Simulation summary

| formula | symmetry | system | theory | remark | result |
|---|---|---|---|---|---|
| MnRuBi2P2 | Pm | - | v2-sregTM | - | total magnetic moment per atom 0.5 μ_B/atom |
| NaGeSb | P3m1 | - | MACE-MPA-0 (machine-learned potential) | without LO-TO splitting | ω$_{max}$(Γ) 183 cm^-1 |
| Ni$_2$TaMg | P4/mmm | lattice fixed to that of MgTaRh$_2$ | DFT (LDA) | - | N(E) within ~0.2 eV of E$_F$ 0.755 states/eV per atom; Fermi-surface average of v$_F$ 3.458 10⁵ m/s |
| Na2HPO3 | P21/c | - | DFT-r2SCAN | - | dE_g/dP 144 meV/GPa; theoretical dE_g/d ln V -4.98 eV; theoretical direct band gap deformation potential ∂E$_g$,dir/∂ln V -5.57 eV; B 34.5 GPa |
| GaY$_3$O$_6$ | Cmc2$_1$ | - | DFT-r2SCAN | - | rms displacement of O along the a axis at 298 K 0.079 angstrom; rms displacement of O along the b axis at 298 K 0.076 angstrom; u$_{rms}$ of O along c at 298 K 0.074 angstrom |
| FeCo3 | P63/mmc | - | DFT-r2SCAN | - | magnetic polarization J 2.16 T; DOS spin polarization at E$_F$ -78 % |
| TcTa$_6$USr$_{16}$O$_{24}$N$_8$ | P1 | pH: 7 | a Pourbaix diagram (r2SCAN, with tabulated energies of ions and oxides) | - | Pourbaix decomposition energy at pH 7 and 1.23 V 1.22 eV/atom; fraction of atoms, not counting oxygen and hydrogen, that pass into solution or the gas phase at pH 7 and a potential of 1.23 V 73 %; volume of O-bearing solid corrosion products normalized to the volume of material consumed (pH 7, 1.23 V) 0.5 |
| BiSn$_2$Sr$_2$ | P4/mbm | - | r2SCAN+rVV10 | - | strontium 4d density of states at the Fermi energy per eV per strontium atom 0.19; tin 5s density of states at the Fermi energy per eV per tin atom 0.022; tin 5p density of states at the Fermi energy per eV per tin atom 0.30; bismuth 6s density of states at the Fermi energy per eV per bismuth atom 0.043; bismuth 6p density of states at the Fermi energy per eV per bismuth atom 0.20 |
| Cu$_2$MgY$_2$(111) slab | P4/mbm | - | DFT-r2SCAN | - | specific surface energy 1.2 J/m² |
| MoHfN(001) slab | P4/nmm | - | the study of adsorption in HSE06 (starting from r2SCAN's structures) | - | E$_{ads}$(O) from HSE06 0.928 eV |
| Ti2Ni2Sn | P4/mbm | - | DFT-r2SCAN | - | worst-axis resistivity scaling figure of merit ρ$_0$ × λ 30.4 ×10⁻¹⁶ Ω m² |
| Na$_6$B$_2$O$_7$(10$\bar{2}$) slab | P2$_1$ | - | DFT-r2SCAN | - | specific surface energy 0.5 J/m² |
| IrCr$_2$B$_2$ | Cmcm | - | DFT-r2SCAN | - | total magnetic moment per atom 0.0 μ_B/atom |
| Nb3Ti2Mo4 | P-3m1 | - | DFT-PBEsol | - | bulk modulus K 201 GPa |
| SnBeAg$_2$Se$_4$ | I$\bar{4}$ | $\mathrm{F_{Se}}$ | r2SCAN+rVV10 with HSE06 band edges | - | number of unpaired electrons in the +1 charge state 0.00; number of unpaired electrons in the 0 charge state 1; number of unpaired electrons in the -1 charge state 0.00 |
| SnHgS(001) slab | P2$_1$/m | top layer Hg, then S | r2SCAN+rVV10 | - | surface relaxation Δz of the outer Hg atoms (relative to the slab center, outward positive) 0.11 angstrom |
| AlGaAg$_2$Te$_4$ | I$\bar{4}$ | - | DFT-r2SCAN | - | powder d$_{eff}$ 82.4 pm/V; maximum second-order NLO coefficient d for co-polarized fundamental and SH waves 113 pm/V; nonlinear optical Miller delta δ$_M$ 0.181 pm/V |
| amorphous La$_{0.9}$Zr$_{0.1}$O$_{1.13}$N$_{0.28}$/GaN heterojunction | - | - | r2SCAN with hybrid band edges | a learned potential made the glass | hole barrier height -0.65 eV |
| Ga4P3Sb | Cm | (010) surface, 5.9 Å film | DFT-HSE06 | - | surface ionization potential 5.6 eV |
| Ga$_3$Cu$_2$La | P6/mmm | +1.6% biaxial strain parallel to (10$\bar{1}$0) | TM | - | N(E) within ~0.2 eV of E$_F$ 0.289 states/eV per atom; strain energy 5.067 meV atom⁻¹; avg. in-plane stress (+ = tension) 3.287 GPa |
| Sn$_6$GaBa$_2$(110) slab | Fm$\bar{3}$m | t$_{film}$ = 14.4 Å | HSEsol | - | theoretical band-gap energy 0.0 eV |
| AlIn$_2$MgBa | I$\bar{4}$m2 | - | DFT-r2SCAN | - | reflectance at a wavelength of 450 nm 59 %; reflectance at a wavelength of 550 nm 55 %; reflectance at a wavelength of 633 nm 59 %; reflectance at a wavelength of 650 nm 58 % |
| Au$_2$Mg$_5$Y | Immm | - | DFT-r2SCAN | - | theoretical band gap including spin-orbit coupling 0.00 eV |
| Ti8N7 | Fmmm | - | isotropic Eliashberg theory in PBEsol | - | isotropic Eliashberg T$_c$ 2.1 K |